| formula | space group | case | experimental value | method | remark | result |
|---|---|---|---|---|---|---|
| TmTi2Ga4 | I4/mmm | - | - | r²SCAN | - | states at the Fermi level 0.50 per eV per atom |
| FeRh2Al3 | P4/mmm | - | - | OFR2 | - | density of states within about 0.2 eV of the Fermi level 0.443 states/eV per atom |
| Zr2Au2In | P4/mbm | - | - | r²SCAN | - | field gradient Vzz (Zr) 8.19 ×10²¹ V/m²; field gradient's asymmetry (Zr) 0.73; quadrupole coupling size (Zr) 34.8 MHz; highest NQR line (Zr) 9.64 MHz; field gradient Vzz (In) 5.29 ×10²¹ V/m²; field gradient's asymmetry (In) 0.00 |
| Ag2LaY3 | P4/mmm | - | - | r²SCAN | metallic, and in good metals electrons carry most of the heat | bulk over shear modulus 2.02; longitudinal sound speed 3.57 km/s; transverse sound speed 1.95 km/s; mean sound speed 2.17 km/s; Debye temperature 214 K; minimum lattice thermal conductivity 0.45 W/(m K) |
| AlBeNa3O8Si2 | P21212 | - | - | r²SCAN | - | mean Bader charge (Na) 0.88 e; mean Bader charge (Be) 1.77 e; mean Bader charge (Al) 2.58 e; mean Bader charge (Si) 3.32 e; mean Bader charge (O) -1.71 e |
| CaCo3Rh3As4 | P-6m2 | - | - | r2SCAN with spin–orbit coupling | - | magnetic anisotropy constant 0.24 MJ/m³; magnetic anisotropy energy 0.079 meV per magnetic atom |
| BiC2STi4 | P-6m2 | - | - | r²SCAN | - | mean Bader basin volume (Ti) 9.4 Å³; mean Bader basin volume (C) 14.2 Å³; mean Bader basin volume (Bi) 27.9 Å³; mean Bader basin volume (S) 19.4 Å³ |
| CoCu2GdO7Ra2 | Pmmm | - | - | r2SCAN+U | - | energy above hull 26 meV/atom; density 8.20 g/cm³ |
| AlAs | - | Cl migration by the interstitial mechanism, zinc-blende, charge +1 | - | CCSD(T) embedded in RPA+ | not checked against measurements | migration barrier (in all three dimensions) 1.23 eV |
| ordered ZnSe0.8S0.2 | R3m | - | - | r²SCAN | - | largest shear thickness coupling k2 0.0 %; largest clamped film e31f 0.02 C/m²; largest harvesting figure 0 GPa |
| cubic MgAl2O4(110) grown on orthorhombic Sr2Ta2O7(010) | - | - | - | r2SCAN+rVV10 | - | work of separation 1.25 J/m²; shortest distance across 1.87 Å; interface dipole 1.19 eV |
| tungsten dinitride | P6422 | - | WN2 (R-3m): volume 13.18 Å³/atom (diffraction) | GGA-PBEsol | - | volume 20.8 Å³ per atom |
| Au6RhZr2 | C2/m | - | - | r²SCAN | - | states at Fermi level with spin-orbit coupling 0.37 per eV per atom |
| S | P3221 | +0.5% uniaxial strain along [0001] | unstrained S (Fddd): band gap 2.6 eV (300 K) | r2SCAN+D3(BJ) | - | computed band gap 2.18 eV |
| (110)-oriented Al2IrRu3Ta2 surface | P4mm | 10.8 Å film | - | GGA-PBEsol | - | work function 4.71 eV |
| hexagonal ZnO(11-20) grown on chalcopyrite AgGaTe2(101) | - | - | - | r2SCAN+rVV10 | - | work of separation 0.723 J/m²; shortest distance across 1.87 Å; interface dipole -0.309 eV |
| WC-type MoP(10-10) grown on mullite-type Bi2Al4O9(100) | - | - | - | r2SCAN+rVV10 | - | shortest distance across 3.25 Å; interface dipole 0.66 eV |
| Ag3Cu3P2S8 | P1 | Cl_S defect, site 1a at 0.4 0.5 0.78 | - | DD-RSH-CAM | further charges may be stable | transition level above valence band (+1/-1) 1.49 eV; transition level below conduction band (+1/-1) 1.29 eV |
| N2VZr | P-6 | - | - | HSE | - | computed band gap 0.00 eV |
| Bi3NbO7 | C2221 | holes | - | HSE06 with spin–orbit coupling | - | highest power factor over relaxation time (300 K) 15 ×10¹⁰ W/(m K² s); highest power factor over relaxation time (600 K) 20 ×10¹⁰ W/(m K² s); highest power factor over relaxation time (900 K) 21 ×10¹⁰ W/(m K² s) |
| Cd2GeSe4 | I-42m | - | - | r2SCAN+rVV10 | - | electron density of states mass 0.20 m_e; effective density of conduction states at 300 K 2.2e+18 per cm³; distance to the next conduction band 1.17 eV; hole mass 1.1 m_e; hole density of states mass 1.9 m_e; effective density of valence states at 300 K 6.5e+19 per cm³ |
| S_Si at the WSi2(110)/Si(001) interface | - | 0.56×10¹⁴ per cm² | - | r²SCAN | the reference site may not be converged; an idealized interface; this method failed its lab check | segregation energy (from the interior of Si) -2.31 eV; segregation energy (from the interior of WSi2) -2.53 eV |
| F8HgLaNa2 | P-1 | - | - | r²SCAN | - | mean Bader charge (Na) 0.91 e; mean Bader charge (La) 2.36 e; mean Bader charge (Hg) 1.62 e; mean Bader charge (F) -0.73 e |
| AlFeRuV | F-43m | - | - | r²SCAN | - | electrons per atom (filled shells, V 3d) 3.8; band centre from the Fermi level (filled shells, V 3d) -2.68 eV; electrons per atom (filled shells, Fe 3d) 7.0; band centre from the Fermi level (filled shells, Fe 3d) -1.70 eV; electrons per atom (filled shells, Ru 4d) 7.5; band centre from the Fermi level (filled shells, Ru 4d) -3.14 eV |